Experimental results

TiSiNi (Pnma, Z = 4, diffraction) | experimental | cell volume 158.3 Å³
PrSn3 (cubic, Pm-3m, Z = 1) | experimental | cell volume 104.8 Å³
YbMnO3 (hexagonal, P63cm, Z = 6) | experimental | cell volume 361.5 Å³
Ho2Ge2O7 (Fd-3m, Z = 8, powder, X-ray diffraction) | experimental | cell volume 971.1 Å³